Simulation summary

Compound & Space group & Functional & Remark & Result \\
\hline
RbNa4Cu3F12 & Im-3 & r²SCAN & - & site moments (Cu) 0.51 μB; site moments (F) 0.04 μB \\
amorphous Hf60Al40 oxide & - & r²SCAN+rVV10 & a learned potential made the glass & density 7.51 g/cm³ \\
KBe2VF8 & R-3 & r²SCAN+U & - & volume 12.7 Å³/atom \\
hexagonal Zr2NbB6 & #191 & MS1 & - & volume 9.9 Å³/atom \\
monoclinic YSeS & #14 & r²SCAN & - & wavelength (dip in reflectance) 700 nm; reflectance (dip in reflectance) 42 % \\
orthorhombic LaCu2Ga5 & #71 & r²SCAN & - & elastic constant (C11) 139 GPa; elastic constant (C12) 60.7 GPa; elastic constant (C13) 48.5 GPa; elastic constant (C22) 189 GPa; elastic constant (C23) 53.7 GPa; elastic constant (C33) 149 GPa \\
In6N2P2SbAs & P1 & MACE-MPA-0 (machine-learned potential) & - & formation energy -0.03 eV/atom \\
tetragonal RbCdF3 & #140 & a hybrid's calculation of manganese's light (HSE06 ΔSCF on r²SCAN+U's structure, scaled to measurement) & - & energy of Mn²⁺'s emission 2.24 eV \\